First-principles data

Formula  Space group  Case  experimental value  Theory  Remark  Theoretical largest energy gap near the Fermi level [eV]  Theoretical energy separation between the highest filled and lowest empty states [eV]
W₂SeTe₃  No. 187  neutral Se-on-Te antisite defect (Se_Te) (site 2 of 3), 48-atom cell  -  Hartree-Fock  doubtful: the k-mesh, or the interpolation on it, may be too coarse  1.627  1.627
Zn3SSe2  I-4m2  As substituting for Se, 1 in 10  -  WC  doubtful: the moment doesn't fit the electron count, so bands are partly filled on this k-mesh  1.028  0.000
K₂Cu₃Se₄O₁₂  No. 2  F atom occupying an O lattice site (F_O) (site 5 of 6), 1 in 24  -  PBEsol  -  1.012  0.000
BeHg4Se5  I-4  -  -  HSE06  -  0.645  0.645
orthorhombic LaTaO₄  -  -  -  LDA  -  3.298  3.298
Pb₂SeTe  No. 12  neutral Se vacancy defect (v_Se) (site 2 of 2), 36-atom cell  undoped PbSe0.5Te0.5 (alloy, Fm-3m): band gap 0.3 eV (300 K, optical gap)  HSE06  -  0.262  0.213
Mg₃Ga₂GeO₈  No. 8  -  -  HISS  -  5.027  5.027
CaGa₄O₇  No. 15  Se atom occupying an O lattice site (Se_O) (site 1 of 4), 1 in 14  -  GW (G₀W₀@r²SCAN)  -  3.335  3.335